r²SCAN run on DyOs2Si2 (I4/mmm), neutral Si vacancy, Si-rich finished: unrelaxed formation energy = 5.30 eV, change of net moment without 4f moments = 0.0 μB
r²SCAN run on CsSc(CO3)2 (C2/c, #15) finished: hole mass (along b) = 3.3 m_e, hole mass (at 3° from a) = 3.6 m_e, hole mass (at 3° from the normal to the ab plane) = 36 m_e
r²SCAN run on ZrAgZn (P63/mmc, #194) finished: plasma energy in r2SCAN = 4.68 eV, resistivity at 300 K of a square wire 8 nm wide in r2SCAN = 17.3 μΩ cm, phonon-limited resistivity at 77 K by Ziman's formula in r2SCAN = 6.01 μΩ cm, Drude lifetime of the electrons at 300 K = 6.78 fs, rise of the phonon-limited resistivity with temperature at 300 K in r2SCAN = 0.351 % per K, ratio of the highest to the lowest resistivity by direction in r2SCAN = 6.07
r2SCAN+SOC run on spinel manganese thiochromite finished: spin magnetisation = 0.54 T; vs experiment: saturation moment per atom 0.186 μB (spinel, low temperature, canted Mn sublattice)
HSE06 run on YPSe (Pnma, #62) finished: calculated band gap = 0.0 eV
r2SCAN+SOC run on ZnIn2SeS3 (P1, #1), mobile holes (h⁺) finished: highest power factor over relaxation time (300 K) = 11 ×10¹⁰ W/(m K² s), highest power factor over relaxation time (600 K) = 38 ×10¹⁰ W/(m K² s), highest power factor over relaxation time (900 K) = 62 ×10¹⁰ W/(m K² s)
r²SCAN run on Co6Zn2CN (P4/mmm, #123) finished: reflectance (450 nm) = 42 %, reflectance (550 nm) = 51 %, reflectance (633 nm) = 54 %, reflectance (650 nm) = 56 %
r²SCAN run on CoSi2/Si (001) interface, with Zr segregation finished: interface energy = 0.89 J/m²
r²SCAN run on YMnC2 (Amm2, #38) finished: mean Bader charge (Y) = 1.82 e, mean Bader charge (Mn) = 0.56 e, mean Bader charge (C) = -1.19 e
r2SCAN+SOC run on Nb2NiRuSn2 (I-42d, #122) (remark: The undoped crystal's own electrons and holes change the coefficient by 10 μV/K or more up to 10¹⁹ per cm³ at 600 K and up to 10²⁰ at 900 K, and the second set's often at heavier doping and lower temperature too. Those values, of which some even have their sign reversed, hang on the gap, and on giving electrons and holes the same relaxation time. HSE06 gives these bands a gap of 0.58 eV) finished: undoped conductivity over relaxation time (300 K) = 0.0015 ×10¹⁸ per Ω m s, undoped conductivity over relaxation time (600 K) = 0.14 ×10¹⁸ per Ω m s, undoped conductivity over relaxation time (900 K) = 0.86 ×10¹⁸ per Ω m s
r²SCAN run on wurtzite beryllium sulphide finished: lowest optical phonon at the zone centre (negative if imaginary) = 166.8 cm⁻¹, mean lattice thermal conductivity at 300 K = 118.7 W/(m K), lattice thermal conductivity across the c axis at 300 K = 120.5 W/(m K), lattice thermal conductivity along the c axis at 300 K = 115.1 W/(m K), mean lattice thermal conductivity at 300 K with a single isotope of each element = 127.3 W/(m K)
r2SCAN+U run on Ba3CaFe2O9 (P63/mmc, #194) finished: field gradient Vzz (Ca) = 0.39 ×10²¹ V/m², field gradient's asymmetry (Ca) = 0.00, quadrupole coupling size (Ca) = 0.380 MHz, highest NQR line (Ca) = 0.081 MHz, field gradient Vzz (Fe) = -0.24 ×10²¹ V/m², field gradient's asymmetry (Fe) = 0.00
HSE06 run on TlRe3Se4Cl2 (P-1, #2), missing chlorine atom, Wyckoff 2i, at 0.08 0.92 0.24 in direct coordinates finished: transition level above valence band (+1/0) = 1.24 eV, transition level below conduction band (+1/0) = 0.95 eV
r²SCAN run on largely disordered BaZr in contact with a-HfO2, with 4.5 O/nm² at the interface (remark: a learned potential made the glass; this method failed its lab check) finished: effective work function = 3.299 eV
r²SCAN run on V2NiGa (P4/mmm, #123) finished: electrons per atom (filled shells, Ga 4p) = 2.7, band centre from the Fermi level (filled shells, Ga 4p) = -3.30 eV
r²SCAN run on La2MgCo (P4/mmm, #123) finished: reflectance (450 nm) = 59 %, reflectance (550 nm) = 56 %, reflectance (633 nm) = 56 %, reflectance (650 nm) = 56 %
r²SCAN run on Al2Sn2S5 (Pna21, #33) finished: electron Frohlich coupling = 2.13, electron polaron binding = 56 meV, hole Frohlich coupling = 1.96, hole polaron binding = 52 meV, hole polaron mass = 0.99 m_e
r2SCAN+rVV10 run on cubic gallium antimonide finished: bulk modulus = 56 GPa; vs experiment: bulk modulus 57 GPa
PBEsol run on LaRu2Zn2C (P4/mmm, #123) finished: density of states within about 0.2 eV of the Fermi level = 0.519 states/eV per atom, shear modulus (Hill average) = 94.24 GPa, Young's modulus (Hill average) = 237.3 GPa, elastic constant C11 = 358.1 GPa, elastic constant C12 = 104.7 GPa, elastic constant C13 = 85.11 GPa
r2SCAN shifted to the HSE06 gap run on Na2MgCl4 (Pbam) finished: refractive index at long wavelengths = 1.64, electronic permittivity = 2.69, refractive index at 589 nm = 1.66, birefringence at long wavelengths = 0.001, birefringence at 589 nm = 0.001, Abbe number = 50; vs experiment: refractive index 1.579 (at 589 nm, least principal value)
r2SCAN+rVV10 run on AgSn4Te5 (I4/mmm, #139) finished: colour CIELAB (L*) = 87, colour CIELAB (a*) = 0.00, colour CIELAB (b*) = 1, colour CIELAB (C*) = 1
HSE06 run on MgHg2ZnTe4 (P-4m2, #115), +0.5% [001] uniaxial strain finished: calculated smallest direct gap = 1.115 eV, hole mass (harmonic mean over directions) = 0.189 m_e, energy relative to the unstrained cell = 0.073 meV/atom, uniaxial stress, positive in tension = 0.143 GPa
r2SCAN+rVV10 run on K2In2SnSe6 (C2/m) finished: quadrupole coupling size (In) = 16.5 MHz, highest NQR line (In) = 2.67 MHz, field gradient Vzz (Sn) = -2.91 ×10²¹ V/m², field gradient's asymmetry (Sn) = 0.08
r2SCAN+U+rVV10 run on V2IBr3 (C2/m) finished: mean Bader charge (V) = 1.31 e, mean Bader charge (I) = -0.59 e, mean Bader charge (Br) = -0.68 e
r2SCAN+rVV10 run on LiF (100) (Fm-3m) on a NaScO2 (10-14) (R-3m) substrate finished: work of separation = 0.439 J/m², shortest distance across = 2.03 Å, interface dipole = -0.232 eV
LDA run on Nb5Se4 (I4/m, #87), bromine replacing selenium, site fraction 1/12 finished: density of states within about 0.4 eV of the Fermi level = 0.596 states/eV per atom
r²SCAN run on Tm2Co3Ga9 (Cmcm, #63) finished: states at the Fermi level per eV per atom of its element (Tm 5d) = 0.45, states at the Fermi level per eV per atom of its element (Co 3d) = 0.70, states at the Fermi level per eV per atom of its element (Ga 4s) = 0.023, states at the Fermi level per eV per atom of its element (Ga 4p) = 0.16
r²SCAN run on Hf3ZnO (Cmcm, #63) finished: interband ε2 (3 eV) = 13, interband ε2 (5 eV) = 6.2
r²SCAN run on Heusler DyPd2In finished: colour CIELAB (L*) = 75, colour CIELAB (a*) = 8, colour CIELAB (b*) = 35, colour CIELAB (C*) = 36
r²SCAN run on Hf4Bi3 (I-43d, #220) (remark: metallic, and in good metals electrons carry most of the heat) finished: bulk over shear modulus = 1.90, longitudinal sound speed = 3.56 km/s, transverse sound speed = 1.98 km/s, mean sound speed = 2.21 km/s, Debye temperature = 228 K, minimum lattice thermal conductivity = 0.50 W/(m K)
PBEsol+DMFT run on Ta2MoPd9 (P4/mmm, #123), (001) in-plane biaxial strain of +2.4% finished: largest lasting moment of a d shell in the paramagnet = 3.190 μB, largest instantaneous moment of a d shell = 3.455 μB
r²SCAN run on sodium hexafluorogallate (Na3GaF6) (P21/c, #14), (010) slab, terminated by F over F, from the bulk band edges finished: surface ionization energy = 9.4 eV